Computed values

| compound | space group | functional | result | lab value |
|---|---|---|---|---|
| Ca2PdP | P2_1/m | r2SCAN | unscreened free-carrier plasma energy ħω_p 2.23 eV; minimum unscreened ħω_p over polarizations 1.21 eV; lowest-energy plasmon 0.78 eV; width of the transparency window above the plasmon 0.00 eV; absorptance averaged over the solar spectrum in the opaque limit 61 %; light transmittance τ_v of a 10 nm layer 31 % | - |
| Mg7Ag2 | P-3m1 | r2SCAN | unscreened free-carrier plasma energy ħω_p 6.43 eV; minimum unscreened ħω_p over polarizations 5.70 eV; lowest-energy plasmon 10.05 eV; quasi-static Q_LSPR (−ε_1/ε_2) at 633 nm 1.7; absorptance averaged over the solar spectrum in the opaque limit 17 %; light transmittance τ_v of a 10 nm layer 19 % | - |
| MgNiZn3 | P1 | r2SCAN | unscreened free-carrier plasma energy ħω_p 4.78 eV; minimum unscreened ħω_p over polarizations 4.03 eV; lowest-energy plasmon 12.90 eV; quasi-static Q_LSPR (−ε_1/ε_2) at 633 nm 0.15; absorptance averaged over the solar spectrum in the opaque limit 34 %; light transmittance τ_v of a 10 nm layer 17 % | - |
| PdGa3 | Cmcm | r2SCAN | unscreened free-carrier plasma energy ħω_p 5.86 eV; minimum unscreened ħω_p over polarizations 5.26 eV; lowest-energy plasmon 14.82 eV; quasi-static Q_LSPR (−ε_1/ε_2) at 633 nm 0.15; absorptance averaged over the solar spectrum in the opaque limit 31 %; light transmittance τ_v of a 10 nm layer 12 % | - |
| Mg4Au5Ga | P4/mmm | r2SCAN | unscreened free-carrier plasma energy ħω_p 7.57 eV; minimum unscreened ħω_p over polarizations 7.14 eV; quasi-static Q_LSPR (−ε_1/ε_2) at 633 nm 1.7; absorptance averaged over the solar spectrum in the opaque limit 16 %; light transmittance τ_v of a 10 nm layer 20 %; hyperbolic bandwidth 0.00 eV | - |
| Mg4PdSn2 | Cmmm | r2SCAN | unscreened free-carrier plasma energy ħω_p 5.48 eV; minimum unscreened ħω_p over polarizations 4.87 eV; lowest-energy plasmon 12.87 eV; quasi-static Q_LSPR (−ε_1/ε_2) at 633 nm 0.17; absorptance averaged over the solar spectrum in the opaque limit 35 %; light transmittance τ_v of a 10 nm layer 24 % | - |
| TiVMoMn | F-43m | r2SCAN | unscreened free-carrier plasma energy ħω_p 5.32 eV; lowest-energy plasmon 10.25 eV; absorptance averaged over the solar spectrum in the opaque limit 40 %; light transmittance τ_v of a 10 nm layer 18 %; average interband dielectric loss factor ε″ over the 800–2500 nm band 36 | - |
| HfZr3C2Te2 | P3m1 | r2SCAN | unscreened free-carrier plasma energy ħω_p 3.31 eV; minimum unscreened ħω_p over polarizations 2.88 eV; lowest-energy plasmon 18.81 eV; absorptance averaged over the solar spectrum in the opaque limit 50 %; light transmittance τ_v of a 10 nm layer 39 %; hyperbolic bandwidth 0.00 eV | - |
| TaNb6Sb | Amm2 | r2SCAN | unscreened free-carrier plasma energy ħω_p 3.80 eV; minimum unscreened ħω_p over polarizations 3.14 eV; lowest-energy plasmon 20.86 eV; quasi-static Q_LSPR (−ε_1/ε_2) at 633 nm 0.19; absorptance averaged over the solar spectrum in the opaque limit 37 %; light transmittance τ_v of a 10 nm layer 21 % | - |
| CaNiPtSi2 | I-4m2 | r2SCAN | unscreened free-carrier plasma energy ħω_p 4.99 eV; minimum unscreened ħω_p over polarizations 4.90 eV; lowest-energy plasmon 16.57 eV; quasi-static Q_LSPR (−ε_1/ε_2) at 633 nm 0.57; absorptance averaged over the solar spectrum in the opaque limit 39 %; light transmittance τ_v of a 10 nm layer 44 % | - |
| La4IrPd2 | C2/m | r2SCAN | unscreened free-carrier plasma energy ħω_p 3.03 eV; minimum unscreened ħω_p over polarizations 2.57 eV; lowest-energy plasmon 10.98 eV; quasi-static Q_LSPR (−ε_1/ε_2) at 633 nm 0.01; absorptance averaged over the solar spectrum in the opaque limit 46 %; light transmittance τ_v of a 10 nm layer 32 % | - |
| CaAuGa2 | Cmcm | r2SCAN | unscreened free-carrier plasma energy ħω_p 5.00 eV; minimum unscreened ħω_p over polarizations 4.64 eV; lowest-energy plasmon 13.18 eV; quasi-static Q_LSPR (−ε_1/ε_2) at 633 nm 0.14; absorptance averaged over the solar spectrum in the opaque limit 40 %; light transmittance τ_v of a 10 nm layer 24 % | - |
| Ca3In5Br12 | P-62m | r2SCAN+rVV10 | unscreened free-carrier plasma energy ħω_p 1.27 eV; minimum unscreened ħω_p over polarizations 0.74 eV; lowest-energy plasmon 0.91 eV; onset of interband transitions 0.31 eV; width of the transparency window above the plasmon 1.85 eV; absorptance averaged over the solar spectrum in the opaque limit 84 % | - |
| BaSbF | P2_1/m | r2SCAN+rVV10 | unscreened free-carrier plasma energy ħω_p 1.54 eV; minimum unscreened ħω_p over polarizations 0.39 eV; quasi-static Q_LSPR (−ε_1/ε_2) at 633 nm 0.45; absorptance averaged over the solar spectrum in the opaque limit 56 %; light transmittance τ_v of a 10 nm layer 49 %; hyperbolic bandwidth 0.00 eV | - |
| hcp Zn | P6_3/mmc | r2SCAN | unscreened free-carrier plasma energy ħω_p 9.28 eV; minimum unscreened ħω_p over polarizations 8.53 eV; lowest-energy plasmon 12.87 eV; onset of interband transitions 0.66 eV; quasi-static Q_LSPR (−ε_1/ε_2) at 633 nm 0.24; absorptance averaged over the solar spectrum in the opaque limit 22 % | plasma energy = 10 eV |
| Y2MgGa | P4/mmm | r2SCAN | unscreened free-carrier plasma energy ħω_p 2.97 eV; lowest-energy plasmon 12.71 eV; quasi-static Q_LSPR (−ε_1/ε_2) at 633 nm 0.20; absorptance averaged over the solar spectrum in the opaque limit 42 %; light transmittance τ_v of a 10 nm layer 26 %; hyperbolic bandwidth 0.00 eV | - |
| BaRh2Ga9 | P6/mmm | r2SCAN | unscreened free-carrier plasma energy ħω_p 3.26 eV; minimum unscreened ħω_p over polarizations 3.01 eV; lowest-energy plasmon 13.70 eV; quasi-static Q_LSPR (−ε_1/ε_2) at 633 nm 0.20; absorptance averaged over the solar spectrum in the opaque limit 40 %; light transmittance τ_v of a 10 nm layer 14 % | - |
| Mg4Rh | I4/m | r2SCAN | unscreened free-carrier plasma energy ħω_p 4.85 eV; minimum unscreened ħω_p over polarizations 4.01 eV; lowest-energy plasmon 11.23 eV; quasi-static Q_LSPR (−ε_1/ε_2) at 633 nm 0.11; absorptance averaged over the solar spectrum in the opaque limit 36 %; light transmittance τ_v of a 10 nm layer 23 % | - |
| Sc4RuIr | P4/mmm | r2SCAN | unscreened free-carrier plasma energy ħω_p 3.44 eV; minimum unscreened ħω_p over polarizations 2.24 eV; lowest-energy plasmon 12.96 eV; quasi-static Q_LSPR (−ε_1/ε_2) at 633 nm 0.10; absorptance averaged over the solar spectrum in the opaque limit 46 %; light transmittance τ_v of a 10 nm layer 35 % | - |
| HfTaGa | Ima2 | r2SCAN | unscreened free-carrier plasma energy ħω_p 3.10 eV; minimum unscreened ħω_p over polarizations 2.63 eV; lowest-energy plasmon 18.49 eV; absorptance averaged over the solar spectrum in the opaque limit 45 %; light transmittance τ_v of a 10 nm layer 25 %; hyperbolic bandwidth 0.00 eV | - |
| HfN | P6_3/mmc | r2SCAN | unscreened free-carrier plasma energy ħω_p 2.55 eV; minimum unscreened ħω_p over polarizations 2.10 eV; lowest-energy plasmon 3.31 eV; onset of interband transitions 0.35 eV; width of the transparency window above the plasmon 0.00 eV; quasi-static Q_LSPR (−ε_1/ε_2) at 633 nm 0.26 | HfN (Fm-3m): plasma energy = 8.09 eV (film, 295 K, Drude-Lorentz fit to published optical spectra) |
| Hf2RhPt5 | Pbam | r2SCAN | unscreened free-carrier plasma energy ħω_p 3.40 eV; minimum unscreened ħω_p over polarizations 3.30 eV; lowest-energy plasmon 13.37 eV; absorptance averaged over the solar spectrum in the opaque limit 47 %; light transmittance τ_v of a 10 nm layer 18 %; hyperbolic bandwidth 0.00 eV | - |
| La3Mg3Ir2Pt | P-62m | r2SCAN | unscreened free-carrier plasma energy ħω_p 2.65 eV; minimum unscreened ħω_p over polarizations 2.23 eV; lowest-energy plasmon 11.89 eV; quasi-static Q_LSPR (−ε_1/ε_2) at 633 nm 0.10; absorptance averaged over the solar spectrum in the opaque limit 40 %; light transmittance τ_v of a 10 nm layer 25 % | - |
| MgPd9Sb2 | P4/mmm | r2SCAN | unscreened free-carrier plasma energy ħω_p 2.36 eV; quasi-static Q_LSPR (−ε_1/ε_2) at 633 nm 0.14; absorptance averaged over the solar spectrum in the opaque limit 36 %; light transmittance τ_v of a 10 nm layer 15 %; hyperbolic bandwidth 0.00 eV; average interband dielectric loss factor ε″ over the 800–2500 nm band 51 | - |